DFT results

MgHf₂B₆ in P6/mmm was studied in SCAN, where its calculated band gap equals 0.00 eV. La4PAsSb2 in P2/m (+0.5% uniaxial strain along [001]) was studied in HISS+SOC, where its calculated band gap equals 0.00 eV. Within DFT-HSE06, La₂Cu₂AlInGa₄ in Pmm2 (-0.75% biaxial strain in the (100) plane) is found to have a calculated band gap of 0.00 eV. Within DFT-HSE06, Ag₂Cu₃Al₃ in R32 is found to have a calculated band gap of 0.00 eV. Within r²SCAN+rVV10, TaV₃Te₈ in R3̄m is found to have a calculated band gap of 0.00 eV. Within rSCAN, rock-salt GaN in Fm-3m (+2% uniaxial strain along [001], other dimensions held) is found to have a calculated band gap of 0.84 eV. In experiments on unstrained GaN (wurtzite, P63mc), the band gap is 3.51 eV (2 K). Within HSE12, PbSi4C3Ge2 in Cm (remark: doubtful) is found to have a calculated band gap of 0.44 eV. Y₂MgRh₅B₂ in P4/mbm was studied in DFT-r2SCAN, where its calculated band gap equals 0.00 eV. Na₂Cu₂ZrSe₄ in C2/m was studied in DFT-r2SCAN, where its calculated band gap equals 0.00 eV. LiAlSe₂ in I4̄2d (-1.6% uniaxial strain along [100]) was studied in DD-RSH-CAM, where its calculated band gap equals 4.59 eV. In experiments on unstrained LiAlSe2 (Pna21), the band gap is 3.6 eV (powder, optical band gap). Cu₈Ru in I4/mmm was studied in HISS, where its calculated band gap equals 0.00 eV. Within DFT-r2SCAN, ScHfIrZn in F4̄3m is found to have a calculated band gap of 0.00 eV. Within MS1, MgPb₃S₂Se₂ in R3̄m is found to have a calculated band gap of 0.43 eV. A sheet of Ge₂S₃Te (+0.8% biaxial strain in its plane) was studied in DFT-r2SCAN, where its calculated band gap equals 0.00 eV. Within DFT-r2SCAN, Y₂HfZrN₄ in P2/m is found to have a calculated band gap of 0.00 eV. Within DFT-r2SCAN, Ba₃InSn₈ in P3m1 is found to have a calculated band gap of 0.00 eV. NaRb₂TlBr₆ in R3̄ (on the lattice of NaRb2TlCl6) was studied in DFT-HSE06, where its calculated band gap equals 2.52 eV. Within BLYP, NiGe in P4/nmm is found to have a calculated band gap of 0.00 eV. The (100) surface of La4InTe3 in I4/mmm (12.8 Å film) was studied in DFT-PBEsol, where its calculated band gap equals 0.00 eV. Within DFT-r2SCAN, AgAu₅ in Cmmm is found to have a calculated band gap of 0.00 eV. CaC₄O₄ in I4/mcm was studied in DFT-r2SCAN, where its calculated band gap equals 2.46 eV. Within DFT-HSE06, CdTlGaSe₂Te₂ in C2 is found to have a calculated band gap of 1.18 eV. K₂ThGeTe₄ in P2/m was studied in DFT-HSE06, where its calculated band gap equals 1.70 eV. Within DFT-HSE06, cubic perovskite BaZrO₃ is found to have a calculated band gap of 4.69 eV. Experiment gives it a band gap of 4.8 eV (cubic perovskite, powder, UV-visible spectroscopy). Within DFT-HSE06, Ba3Au2Ge2 in Immm is found to have a calculated band gap of 0.00 eV. Within r²SCANh, C₆H₆Se₆ in P2₁/c (on the lattice of C6H6S6) is found to have a calculated band gap of 2.47 eV. Within DFT-HSE06, CsRbSc₂O₄ in P6̄m2 is found to have a calculated band gap of 4.07 eV. Within MS1, Cs₂NaCdF₆ in Fm3̄m (+1.2% biaxial strain in the (001) plane) is found to have a calculated band gap of 0.00 eV. PbCd₄Se₅ in Imm2 was studied in mBJ, where its calculated band gap equals 2.06 eV. Bi7Al8Mo(BO3)16 in C2 was studied in DFT-HSE06, where its calculated band gap equals 3.74 eV. Within HISS, Nb₄InZnC₂ in P6̄m2 is found to have a calculated band gap of 0.00 eV. Within DFT-r2SCAN, Y₁₂Co₆Pt in Im3̄ is found to have a calculated band gap of 0.00 eV.